First-principles data

With DFT (r2SCAN), we obtain for AgCSc₂Y (P4/mmm, #123) a Bader partial charge averaged over Y sites of 1.64 e, a Bader partial charge averaged over Sc sites of 1.53 e, a Bader partial charge averaged over Ag sites of -2.30 e and a Bader partial charge averaged over C sites of -2.39 e.
Calculations on BiLuO₃ (R3c, #161) with DFT (r2SCAN) yield a Fröhlich α (electrons) of 2.28, a conduction-band polaron binding energy of 133 meV, a m*_pol (electron) of 1.2 mₑ and a mean polar LO phonon energy of 56 meV.
With DFT (r2SCAN), we obtain for Np2Mo3Si4 (P21/c) a μ_Np of 3.39 μB.
With DFT (r2SCAN), we obtain for MoNb₂Zn (P4/mmm, #123) a lattice parameter a of 3.282 angstrom, a cell length c of 6.092 angstrom, a calculated density of 8.787 g/cm^3, a nearest-neighbor distance averaged over all atoms of 2.771 angstrom, a shortest Mo nearest-neighbour distance of 2.766 angstrom and a longest Mo–X distance (X = first-shell neighbor) of 3.282 angstrom.
Calculations on In₅Y₆Zn (Cmmm, #65) with DFT (r2SCAN) yield an interband imaginary permittivity ε″ at 0.5 eV of 8.7, an interband imaginary permittivity ε″ at 0.75 eV of 13, an interband imaginary permittivity ε″ at 1 eV of 28, an interband imaginary permittivity ε″ at 1.25 eV of 41, an interband imaginary permittivity ε″ at 1.5 eV of 38 and an interband imaginary permittivity ε″ at 2 eV of 25.
With r2SCAN with HSE06 band edges, we obtain for a vacant Ti site (Va_Ti) in In₂O₇Ti₂ (C2/m, #12) (remark: further charges may be stable) a number of unpaired electrons in the +3 charge state of 1, a number of unpaired electrons in the +2 charge state of 0.00, a number of unpaired electrons in the +1 charge state of 1, a number of unpaired electrons in the 0 charge state of 0.00, a number of unpaired electrons in the -1 charge state of 1 and a number of unpaired electrons in the -2 charge state of 0.00.
Calculations on ZnGeAsP (I212121) with HSE06 + SOC yield a Seebeck coefficient at zero doping and 900 K with 1/τ(E) ∝ DOS(E) of 69 μV K⁻¹.
Calculations on the P–vacancy complex (P_Si–Va_Si) in zircon-type hafnium silicate with PBE0 (remark: P_Si–v_Si(-3) may not be converged; P_Si–v_Si can rearrange into a lower defect; v_Si(-4) may not be converged; v_Si can rearrange into a lower defect) yield a complex binding energy for P_Si[+1] + Va_Si[-4] ⇌ (P_Si-Va_Si)[-3] (isolated defects minus complex) of 0.94 eV.
Calculations on HfNI (R-3m) with hybrid DFT (HSE06) yield a calculated bandgap of 1.74 eV.
With hybrid DFT (HSE06), we obtain for Ca on Zr's site next to Hf on Zr's site in monoclinic ZrO2 (P21/c) a complex binding energy for Fermi level in the middle of the gap (isolated defects minus complex) of 0.02 eV and a complex binding energy for Fermi level at the conduction band minimum (isolated defects minus complex) of 0.02 eV.
Calculations on AuBe5-type Ni₅U with DFT (r2SCAN) yield a μ_U of -0.81 μB.
Calculations on BaLi₂O₇V₂ (R32, #155) with r2SCAN shifted to the HSE06 gap yield a long-wavelength refractive index of 1.75, an ε∞ of 3.06, an optical constant n at 589 nm of 1.79, an optical birefringence (λ → ∞) of 0.039, a birefringence at a wavelength of 589 nm of 0.036 and a reciprocal dispersive power of 27.
Calculations on CdHg₂Te₃ (F222, #22) with PET-OMAD-S (machine-learned potential) yield an atomic volume of 26.6 Å3/atom.
With DFT (r2SCAN), we obtain for Ni₉Sc₂Y (R-3m, #166) a Bader partial charge averaged over Y sites of 1.68 e, a Bader partial charge averaged over Sc sites of 1.54 e and a Bader partial charge averaged over Ni sites of -0.53 e.
Calculations on As₂Au₂Cs₃K (Pm, #6) with r2SCAN+rVV10 yield a formation enthalpy of -0.60 eV per atom.
With hybrid DFT (HSE06), we obtain for Cd₄SSe₂Te (R3m, #160) an atomic volume of 29.6 Å3/atom.
With DFT (r2SCAN), we obtain for AgInSnZr (Pmmm, #47) a stiffness coefficient c44 of 56.8 GPa, a stiffness coefficient c55 of 29.6 GPa and a stiffness coefficient c66 of 40.2 GPa.
With hybrid DFT (HSE06), we obtain for double perovskite Ca₃O₆Re a calculated bandgap of 1.28 eV.
In experiments on unstrained BaBiFMg (LaOAgS-type (1111) tetragonal, P4/nmm), a = 4.636, c = 9.86 Å (293 K, powder XRD). With DFT (r2SCAN), we obtain for BaBiFMg (P4/nmm, #129) (+2% (001) biaxial strain) a lattice parameter a of 4.760 angstrom, a cell length c of 9.657 angstrom, a calculated density of 5.913 g/cm^3, a nearest-neighbor distance averaged over all atoms of 2.832 angstrom, a shortest F nearest-neighbour distance of 2.698 angstrom and a longest F–X distance (X = first-shell neighbor) of 2.698 angstrom.
With r2SCAN+rVV10, we obtain for RbRhTe₂ (R-3m, #166) a calculated density of 6.34 g/cm^3, an energy above the convex hull of competing phases of 18 meV atom⁻¹ and an E_coh per atom of 3.61 eV per atom.
With r2SCAN+rVV10, we obtain for HfS₂Se₄Ta₂ (Pm, #6) a bulk modulus K of 46 GPa.
Calculations on Ga₄LaPt₃ (P4/mmm, #123) with DFT (r2SCAN) yield an energy cost of the most favourable interchange of two atoms of different species of 0.77 eV.
Calculations on In on the Ag site (In_Ag) in Ag₂In₂STe₃ (C2, #5) with hybrid DFT (HSE06) (remark: further charges may be stable) yield a (0/+2) CTL above the VBM of 0.91 eV and a (0/+2) CTL below the CBM of 0.15 eV.
Calculations on the (10-10) facet of sudburyite (palladium antimonide) (Sb-terminated, with 2 Pd beneath) with DFT (r2SCAN) yield an electron work function of 4.68 eV.